First-principles data

Task: estimate the r2SCAN meta-GGA result for LiLa2CuO4 [P4/mmm].
Answer: total magnetic moment per atom 0.00 μ_B/atom

Q: What does GW (G0W0@PBE) give for AsB$_{2}$Sb [P$\bar{4}$m2]?
A: The calculated E$_{gap}$ is 1.27 eV.

Q: What does DFT-LDA give for a freestanding sheet of ordered Sn$_{0.5}$Ge$_{0.5}$Se [Pmc2$_{1}$] (number of layers: 3)?
A: The cleaving energy is 0.48 J m-2.

Task: estimate the rev-vdW-DF2 result for trigonal GeSb$_{4}$Te$_{7}$.
Answer: volume 31.6 Å^3/atom

Task: estimate the DFT (PBEsol) result for ordered AlP$_{0.5}$Sb$_{0.5}$ [P3m1] (P = 1 GPa) (remark: doubtful: the gap is so narrow that the bands may be inverted).
Answer: electron effective mass 0.17 m_e

Q: What does r2SCAN meta-GGA give for Bi$_{2}$O$_{7}$Si$_{2}$ [P2$_{1}$/m]?
A: The calculated E$_{gap}$ is 3.46 eV.

Task: estimate the DFT (PBEsol) result for Sc2InAlN4 [R3m].
Answer: electron effective mass 0.43 m_e

Task: estimate the r2SCAN+U result for Ba$_{2}$MoO$_{6}$Sm [C2/m].
Answer: volume 15.4 Å^3/atom
When Ba2MoO6Sm (I4/mmm) is measured, the volume is 15.25 Å³/atom (diffraction).

Q: What does r2SCAN meta-GGA give for LiBF4 [Cc]?
A: The total magnetic moment per atom is 0.00 μ_B/atom.

Q: What does r2SCAN+rVV10 give for α-I$_{2}$Zr [P2$_{1}$/m]?
A: The calculated density is 5.94 g/cm3, the energy relative to the most stable decomposition products is -57 meV per atom and the atomization energy per atom is 4.01 eV/atom.

Task: estimate the r2SCAN+U result for F$_{6}$Rb$_{2}$TiV [C2/m].
Answer: calculated E$_{gap}$ 1.92 eV

Q: What does r2SCAN+rVV10 give for Ba$_{3}$H$_{2}$O$_{8}$Sn$_{2}$ [P1]?
A: The calculated density is 6.30 g/cm3, the energy relative to the most stable decomposition products is 48 meV per atom and the atomization energy per atom is 5.06 eV/atom.

Q: What does DFT (PBE) give for AuO$_{4}$Re [Cmcm]?
A: The calculated density is 5.35 g/cm3, the energy relative to the most stable decomposition products is 28 meV per atom and the atomization energy per atom is 5.06 eV/atom.

Task: estimate the DFT (PBEsol) result for Al$_{2}$Ba$_{2}$GeSi [Pmm2].
Answer: ω$_{ln}$ 8.7 meV, London magnetic penetration depth of the defect-free crystal 85 nm, clean-limit coherence length 41 nm, superconducting gap variation over the Fermi surface 25 % and λ × mean-squared phonon energy 174 meV²

Task: estimate the r2SCAN meta-GGA result for cubic antiperovskite CuMn$_{3}$N.
Answer: calculated density 6.60 g/cm3, atomization energy per atom 4.00 eV/atom and DOS at the Fermi level 0.29 per eV per atom

Q: What does DFT-LDA give for LiCl [Pnma]?
A: The reflectance at a wavelength of 58.4 nm from time-dependent density functional theory is 4.9 %, the reflectance at a wavelength of 30.4 nm from time-dependent density functional theory is 0.16 %, the attenuation length at a wavelength of 58.4 nm from time-dependent DFT is 16.1 nm and the attenuation length at a wavelength of 30.4 nm from time-dependent DFT is 610.9 nm.

Task: estimate the r2SCAN+rVV10 result for Ni6SnSe2 [I-4m2].
Answer: volume 14.1 Å^3/atom

Task: estimate the HSE06 multiphonon and radiative capture coefficients in Shockley-Read-Hall statistics result for a layer of Ga$_{17}$In$_{19}$N$_{36}$ 10 nm thick containing cadmium impurities.
Answer: log₁₀ of the Shockley-Read-Hall (SRH) carrier lifetime -4.58 s

Task: estimate the r2SCAN meta-GGA result for huntite-type B$_{4}$Fe$_{3}$O$_{12}$Y [R32].
Answer: largest site-resolved magnetic moment 3.95 Bohr magnetons, magnetisation μ$_{0M}$ 0.00 T and E(lowest non-FM order) − E(FM) -38 meV per magnetic atom

Q: What does DFT (PBE) give for F$_{6}$ScZr [Fm$\bar{3}$m]?
A: The largest site-resolved magnetic moment is 0.30 Bohr magnetons, the magnetisation μ$_{0M}$ is 0.08 T, the abs(P(E$_{F}$)) is 98 % and the E(lowest non-FM order) − E(FM) is 14 meV per magnetic atom.

Q: What does DFT (PBE) give for GaSnV$_{6}$ [Pm$\bar{3}$]?
A: The calculated density is 7.06 g/cm3, the energy relative to the most stable decomposition products is 19 meV per atom, the atomization energy per atom is 4.86 eV/atom and the DOS at the Fermi level is 1.58 per eV per atom.

Q: What does DFT (PBEsol) give for C [Fd-3m] (+0.8% uniaxial strain along [001])?
A: The calculated density is 3.524 g/cm3, the average nearest-neighbor distance ⟨d$_{NN}$⟩ is 1.543 Å, the minimum first-shell distance around C is 1.543 Å, the maximum first-shell C–neighbour separation r$_{max}$ is 1.543 Å and the mean ε$_{trans}$ is -0.090 %.
Measurements on unstrained C (diamond, Fd-3m) find a density of 3.52 g/cm³ (CVD).

Q: What does GW (G0W0@PBE) give for Be$_{2}$C [Fm$\bar{3}$m] (P = 10 GPa)?
A: The calculated E$_{gap}$ is 2.00 eV.

Task: estimate the r2SCAN+rVV10 result for Ca$_{2}$I$_{6}$Mn [R$\bar{3}$].
Answer: calculated density 4.36 g/cm3, energy relative to the most stable decomposition products 12 meV per atom and atomization energy per atom 3.34 eV/atom